Calculated properties

1. MgAg₂SiSe₄ (Pc): HSE magnetic moment 0.00 μ_B/atom
2. yttrium nitride (P6₃/mmc), strained +4.5% in shear between [11̄00] and [112̄0]: evGW0@r2SCAN calculated energy gap 1.71 eV; vs experimental value: unstrained YN (Fm-3m): band gap = 1.5 eV
3. Mo₃Ti, (010)-oriented film, ≈9-Å-thick layer, film plane {110} in the underlying cubic frame: HSE work function φ 4.57 eV
4. Ir₃Ba₂O₈ (C2/m): r²SCAN phonon free energy at 50 K 62 meV atom⁻¹, phonon free energy at 100 K 60 meV atom⁻¹, phonon free energy at 200 K 48 meV atom⁻¹, phonon free energy at 298 K 29 meV atom⁻¹, phonon free energy at 600 K -66 meV atom⁻¹, phonon free energy at 1000 K -248 meV atom⁻¹
5. AlSe (Pnnm): r²SCAN volume per atom 26.7 Å³/atom
6. IrAuS₂ (R3̄m), T/K = 300: r²SCAN κ_L along a 38 W/(m·K), lattice contribution to the b-axis thermal conductivity 38 W/(m·K), c-axis phonon thermal conductivity k_ph 38 W/(m·K)
7. AgCaP (P6̄2m), hydrogen interstitial (Hᵢ): HSE ε(+/0) − E_v 0.15 eV, donor ionization energy (+/0) 0.00 eV
8. Ca2BiIrO6 (P21/c): HSE magnitude of the largest Ir magnetic moment within atomic spheres 0.90 Bohr magnetons, magnitude of the largest O magnetic moment within atomic spheres 0.12 Bohr magnetons
9. Fe₁₁MoSm (Imm2): r²SCAN ΔE_f 0.07 eV per atom
10. SiScOxNy glass (Si:Sc = 72:28, O:N = 72:28): a learned potential density 2.865 g/cm3, number of atoms per unit volume 78.266 atoms/nm³, mean cationic coordination number 4.424
11. Ga₂Y₄S (C2/m): r²SCAN ΔE_f -1.09 eV per atom
12. AgSeO3 (P21/m): r2SCAN+rVV10 Ag-site V_zz -3.77 ×10²¹ V/m², Ag quadrupolar asymmetry parameter η_Q 0.38, Se-site V_zz -20.1 ×10²¹ V/m², Se quadrupolar asymmetry parameter η_Q 0.04
13. cesium hexachlorocerate(IV) (Fm3̄m): r2SCAN+rVV10 shifted to the HSE06 gap refractive index n (λ → ∞) 1.78, high-frequency dielectric constant 3.17, real refractive index (589 nm) 1.83, V_d 18, absorption threshold for vertical transitions at α = 1 μm⁻¹ 3.54 eV, calculated absorption edge offset above E_g 0.19 eV
14. KGdW2O8 (C2/c): r²SCAN (remark: without LO-TO splitting) top zone-centre optical mode 924 cm⁻¹
15. AgGa2AsSe2 (F222): r²SCAN Voigt–Reuss–Hill shear modulus 23.87 GPa, E_VRH 63.56 GPa, VRH Poisson's ratio 0.331, polycrystalline longitudinal sound velocity 4.161 km/s, polycrystalline shear wave velocity 2.090 km/s, elastic Debye temperature θ_D 240.9 K
16. Co₄Mn₃Cr (I4/mmm): r²SCAN Bader volume averaged over Cr sites 10.6 Å³, Bader volume averaged over Mn sites 11.0 Å³, Bader volume averaged over Co sites 12.9 Å³
17. UB₄H₁₆ (Cmcm): r2SCAN+rVV10 U spin moment magnitude (with SOC) 1.60 Bohr magnetons, net spin magnetic moment including spin–orbit interaction 1.93 μB per formula unit
18. Sr₂SiS₈O₂₈ (P2₁/c): r²SCAN Sr-site V_zz 3.68 ×10²¹ V/m², Sr quadrupolar asymmetry parameter η_Q 0.75, absolute value of the nuclear quadrupole coupling constant of strontium 27.1 MHz, highest Sr NQR frequency 4.31 MHz, Si-site V_zz 1.11 ×10²¹ V/m², Si quadrupolar asymmetry parameter η_Q 0.50
19. chalcopyrite magnesium silicon arsenide: strained cells' levels (r2SCAN, without spin-orbit coupling) hole deformation potential 2.0 eV
20. InPdZr₆ (I4/mmm): r²SCAN L* (CIELAB colour) 83, CIE 1976 a* coordinate -2, CIELAB b* 10, CIELAB chroma C* 10
21. terbium oxytelluride (I4/mmm): r²SCAN electron Fröhlich coupling constant 4.24, stabilisation energy of the electron polaron 150 meV, electron-polaron mass m_pol 9.3 m0, hole Fröhlich coupling constant 2.05, h⁺ polaron binding energy 69 meV, h⁺ polaron eff. mass 0.87 m0
22. Ir₂Fe₃ (C2/m): r2SCAN + spin-orbit coupling magnetocrystalline anisotropy energy per unit volume 15.1 MJ/m³, MAE 2.0 meV per magnetic atom
23. NaCsPo (P4/nmm): GGA-PBEsol m_e* 0.17 m0
24. Mn₃Sr₂Sb₂O₂ (I4/mmm): r²SCAN shortest Mn–O bond length 2.11 Å, shortest Sr–O bond length 2.65 Å, shortest Mn–Sb bond length 2.72 Å
25. CaBiGa2O6 (R3): r²SCAN E above hull 77 meV atom⁻¹, crystal binding energy relative to isolated atoms 4.69 eV per atom, density 6.96 g/cm3, E_form (SOC) -1.939 eV per atom
26. Al₂ZnPdIr₂Zr₃ (Amm2): r²SCAN (remark: metallic, and in good metals electrons carry most of the heat) K/μ 2.77, longitudinal sound velocity v_L 5.06 km/s, transverse elastic wave velocity v_t 2.50 km/s, Debye velocity 2.80 km/s, Debye temperature T_D 323 K, κ_L,min 0.84 W/(m·K)
27. lithium orthoniobate (I4̄2m), with the lattice vectors of Li₃VO₄: HSE calculated energy gap 7.12 eV
28. Mg₂Ge₃O₈ (C2/m): a hybrid's calculation of manganese's light (HSE06 ΔSCF on r2SCAN+U's structure, scaled to measurement) E_em(Mn²⁺) 1.78 eV
29. BiLaSr (I4/mmm): r²SCAN volume per atom 36.8 Å³/atom
30. PbNaKS₂ (C2/m): r2SCAN+rVV10 shifted to the HSE06 gap calculated absorption edge offset above E_g 0.21 eV, absorption threshold for vertical transitions at α = 10 μm⁻¹ 3.20 eV, α_dir(589 nm) 0.00 per μm, photovoltaic efficiency limit of a 0.5 μm film from direct optical transitions 9.7 %
31. TeO3 (C2/m), electrons: r2SCAN + spin-orbit coupling Seebeck coefficient at 900 K and a carrier concentration of 1e+18 cm⁻³ -543 μV K⁻¹, Seebeck coefficient at 900 K and a carrier concentration of 1e+19 cm⁻³ -346 μV K⁻¹, Seebeck coefficient at 900 K and a carrier concentration of 1e+20 cm⁻³ -164 μV K⁻¹
32. Ti₅Si₃B (P6₃/mcm), (101̄1) face, TiSi termination above TiSi and TiSi and, on the other side, Ti₂B termination above TiSi: r²SCAN avg. surface energy γ_s 2.44 J/m^2, mean direction-averaged surface stress (tensile positive) 1.3 N/m